Calculated properties

| crystal | symmetry | system | functional | result | expt. |
|---|---|---|---|---|---|
| ThCr2Si2-type BaRu2As2 | I4/mmm | - | r2SCAN | free-carrier plasma frequency 3.0 eV; rms electron speed at EF 0.47 ×10⁶ m/s; ħω_ln 14 meV; root-mean-square phonon energy ħω_2 weighted by electron–phonon coupling 18 meV; λ⟨ω²⟩ 72 meV²; λ-weighted median phonon energy 11 meV | - |
| Hg2SeS | I-42d | - | r²SCAN+rVV10 | DOS at EF with SOC 0.003 per eV per atom | - |
| Pm-3m LuMg(100) on Pm-3m FeCo(110) | - | - | r²SCAN+rVV10 | ideal work of separation (W_sep) 3.33 J m-2; minimum distance across the interface d_min 2.51 angstrom; contact potential difference Φ(LuMg) − Φ(FeCo) -1.78 eV | - |
| AuAsSe | Pca21 | at 600 K | r²SCAN+rVV10 | frequency at 50% cumulative lattice thermal conductivity 35 cm^-1; frequency at 90% cumulative lattice thermal conductivity 79 cm^-1 | - |
| AlPt₂MgCa | I4̄m2 | - | r2SCAN | Ca 3d partial density of states at the Fermi level per eV per Ca atom 0.27; Pt 5d partial density of states at the Fermi level per eV per Pt atom 0.19; Al 3p partial density of states at the Fermi level per eV per Al atom 0.54 | - |
| HgCuSBr | P2₁/m | - | HSE06 | mean atomic volume 26.4 A^3/atom | HgCuSBr (Pbam): volume 23.72 Å³/atom (diffraction) |
| Cu2SnTe3 | Imm2 | at 3 GPa | r2SCAN | mean atomic volume 27.3 A^3/atom | - |
| La5Sn3S | P63/mcm | - | r2SCAN | mean net atomic charge of La from Bader analysis 1.40 e; mean net atomic charge of Sn from Bader analysis -1.86 e; mean net atomic charge of S from Bader analysis -1.41 e | - |
| GaZnMn₆Nb₆Si₄ | C2/m | - | r²SCAN+DMFT at 600 K with a fixed double counting, paramagnetic | DMFT spectral gap in the paramagnetic state 0.0 eV; largest single-axis instantaneous local moment from dynamical mean-field theory 2.18 Bohr magnetons; largest long-lived local moment along one axis in paramagnetic DMFT 0.88 Bohr magnetons | - |
| K₂GeTe₄ | P2₁/c | - | HSEsol | computed Eg (direct) 1.89 eV; theoretical density 4.27 g/cm^3; ΔE vs. competing phases 0 meV per atom | K2GeTe4 (monoclinic): density 4.23 g/cm³ (directly measured) |
| gugiaite (BeCa₂Si₂O₇) | - | - | a fit to the RPA's screening (on r²SCAN's bands) | screening parameter 1.45 Å⁻¹ | - |
| Al₆PtLa₂Si₄ | R3̄m | Ga atom occupying a Si lattice site (site 1 of 2), 1 in 16 | r2SCAN | length of lattice vector a 4.191 angstrom; lattice constant c 53.26 angstrom; ⟨dNN⟩ (dopant site, 4-fold coordination) 2.535 angstrom; ΔV/V (per-atom volumes) 0.195 % | - |
| FePdSrP₂ | F222 | - | PET-OMat-S (machine-learned potential) | heat of formation -0.72 eV per atom | - |
| T2-Al₂MgC₂ | P3̄m1 | Si atom occupying an Al lattice site, in the growth that favours it most | r²SCAN with HSE06 band edges | defect formation energy ΔHD,q (q = +1, EF = EV) -0.60 eV; defect formation energy ΔHD,q (q = 0, EF = EV) 1.88 eV; defect formation energy ΔHD,q (q = -1, EF = EV) 4.97 eV | - |
| BaSiP₂O₈ | C2/m | - | r2SCAN | C46 -3.0 GPa | - |
| AgPd₆Rh | C2/m | - | r2SCAN | bulk resistivity times mean free path along the axis where the product is largest 11.9 ×10⁻¹⁶ Ω m²; degree of spin polarization of the current 35 % | - |